Compound; Symmetry; System; Theory; Result; experiment
rhombohedral GaGeTe; R-3m, No. 166; -; r2SCAN+rVV10; "mh* along the heaviest direction 0.75 m₀; separation ΔE between the top valence band and the next lower band at the hole band edge 0.77 eV; closest approach in energy of the next band to the lowest conduction band in the vicinity of the CBM 0.59 eV; smallest energy separation to the next band among states near the valence band maximum 0.67 eV; average effective mass of the heavier carrier 0.23 m₀; electron–hole directional contrast 8.8"; -
B3 AlP; -; (110) biaxial strain, ε = -0.8%; GW (G₀W₀@LDA); calculated Eg 2.3 eV; unstrained AlP (zincblende, F-43m): band gap = 2.41 eV (300 K, indirect)
AlB2-type ScB2; P6/mmm, No. 191; -; PBEsol; "density of states within about 0.4 eV of the Fermi energy 0.289 states/eV per atom; Voigt–Reuss–Hill shear modulus 202.0 GPa; Young's modulus E in the Hill approximation 453.6 GPa; single-crystal elastic constant C11 510.8 GPa; single-crystal elastic constant C12 51.39 GPa; single-crystal elastic constant C13 77.82 GPa"; Young's modulus = 480 GPa (experiment quoted from Levchenko et al.)
monoclinic Y4Co4Ga; C2/m, No. 12; -; PBEsol+DMFT at 600 K with a fixed double counting; "percentage of magnetic-ion-derived states at the poorer edge of the DMFT gap Eg, reported as 0 if Eg is zero or set by a wide band 0.0 %; average long-lived magnetic moment of the Co atoms from DMFT 0.3 μ_B"; -
TiS2; P-3m1; sheet, 4 layers; PBE+D3(BJ); cleavage energy Ecl 0.6 J/m²; -
double perovskite Ba2CaTeO6; -; -; r2SCAN+rVV10; "mean refractive index change per unit pressure 1.32 10⁻³ per GPa; largest stress-optical coefficient 0.5 per TPa; max. AOFM for longitudinal acoustic waves 0.12 10⁻¹⁵ s³/kg; highest value of the Brillouin figure n⁷p²/(ρv) 8.4 10⁻⁹ m² s/kg"; -
rhombohedral IrSiTe3; R-3, No. 148; -; vdW-DF3-opt2; average volume per atom 26 A^3/atom; -
cubic Mo3Fe2GeN; Fd-3m, No. 227; -; LDA; "maximum local moment m_max 1.50 μ_B; volume magnetization μ0M 0.00 T; abs(P(EF)) 0.0 %; magnetic energy difference ΔE = E_other − EFM (lowest-energy other order) -28 meV per magnetic atom"; -
Tl3MoCl5; P21/m; -; r2SCAN+U+rVV10; average volume per atom 29 A^3/atom; -
tetragonal CsOs2P2; I4/mmm, No. 139; -; r2SCAN+rVV10; E_form -0.4 eV/atom; -
orthorhombic Y3Cu5Be2Si5; Imm2, No. 44; -; PBE; compression modulus 113 GPa; -
rhombohedral Sr2Ni5Si3; R-3m, No. 166; -; r2SCAN+rVV10; average volume per atom 17 A^3/atom; -
zinc-blende CdTe; F-43m; -; Stillinger-Weber (force field); average volume per atom 34 A^3/atom; volume = 34.01 Å³/atom (diffraction)
wolframite InTaO4; P2/c; -; DD-r2SCANH with spin-orbit coupling; bandgap difference (lowest direct − fundamental, DD-r2SCANH) 0.19 eV; -
tetragonal Li2TiGeO5; P4/nmm, No. 129; -; r²SCAN; "rigidity modulus 56.6 GPa; elastic modulus 144 GPa"; -
orthorhombic NaCuS; Pnma, No. 62; -; an independent-particle absorption spectrum (r2SCAN+rVV10, shifted to HSE06's gap); "birefringence value (Δn) at λ = 589 nm 0.666; optical constant n at 589 nm 2.29; calculated offset of the absorption edge above Eg 0.28 eV"; -
rhombohedral Zr3Al4C6; R-3m, No. 166; -; r²SCAN; "mass density 4.76 g/cm3; energy of cohesion 6.52 eV/atom; density of states at the Fermi level 0.147 per eV per atom"; -
rock salt SrTe; Fm-3m, No. 225; -; revPBE; average volume per atom 39 A^3/atom; -
β-Fe2O(PO4); I41/amd; -; r2SCANh; mass density 4.16 g/cm3; Fe2O(PO4) (Pnma): density = 4.18 g/cm³ (single crystal, direct density measurement)
tetragonal BaNiGe3; I4mm, No. 107; -; r²SCAN; "rigidity modulus 46 GPa; elastic modulus 115 GPa"; -
Sr2HgUO6; R-3m; -; r²SCAN; average volume per atom 16 A^3/atom; -
hexagonal CuAs; P6_3/mmc, No. 194; -; r2SCAN+rVV10; E_form 0.0 eV/atom; -
MgGeN2; R-3m; -; PW91; "min. optical phonon freq. at Γ (imag. as negative) 202.2 1/cm; relative permittivity εr (electronic contribution, averaged over directions) 6.345; n_avg (long-wavelength limit, mean over directions) 2.519; birefringence n∥ − n⊥ relative to the optic axis -0.222"; -
hexagonal Pt3In2; P6_3/mmc, No. 194; -; PBE; average volume per atom 19 A^3/atom; -
rhombohedral Ba2MnSeO6; R-3m, No. 166; -; PBE+U; max. atomic spin moment ms 4.500 μ_B; -
hexagonal CoRuP; P-62m, No. 189; double counting: fixed, kelvin: 600; PBEsol+DMFT at 600 K with a fixed double counting; percentage of magnetic-ion-derived states at the poorer edge of the DMFT gap Eg, reported as 0 if Eg is zero or set by a wide band 0.0 %; -
trigonal LiCaGaAs2; P3m1, No. 156; (0001)-plane biaxial strain: -3.6%, cell clamped out of plane; PBEsol; min. optical phonon freq. at Γ (imag. as negative) 88.37 1/cm; -
hexagonal KBeB3N4; P-6m2, No. 187; -; r²SCAN; "mass density 1.85 g/cm3; energy of cohesion 5.94 eV/atom"; -
monoclinic KSbSe2; C2/c, No. 15; -; r2SCAN+rVV10; average volume per atom 32 A^3/atom; KSbSe2 (P-1): volume = 30.48 Å³/atom (diffraction)
alpha-AlPO4; -; -; PBE; net spin moment 0.0 μB/atom; -
tetragonal ordered Ba0.5Sr0.5TiO3; P4mm, No. 99; m/n superlattice, m = 2, n = 2; PET-MAD-S 1.6 (machine-learned potential); average volume per atom 12 A^3/atom; -
marcasite-type FeSe2; -; (100) biaxial strain, ε = -2.4%; PBEsol; "min. optical phonon freq. at Γ (imag. as negative) 148.2 1/cm; Tr(κL)/3 at 300 K 35.43 W/(m·K); κl,avg (300 K, no isotope scattering) 42.01 W/(m·K)"; unstrained FeSe2 (Pnnm): thermal conductivity = 7.96 W/(m K) (polycrystal, 99.7% dense, 300 K, less the electrons' part, laser flash)